Calculated properties

| crystal | space group | expt. | theory | volume [Å³/atom] |
|---|---|---|---|---|
| In₄BSb₅ | R3m, rhombohedral | - | PBEsol | 31.2 |
| K2BeF4 | Pnma | volume 14.41 Å³/atom (diffraction) | r2SCAN | 14.3 |
| CuLiP₂O₆ | C2/c, monoclinic | - | r2SCAN | 11.0 |
| CuIr | Fddd, orthorhombic | - | r2SCAN+SOC | 13.0 |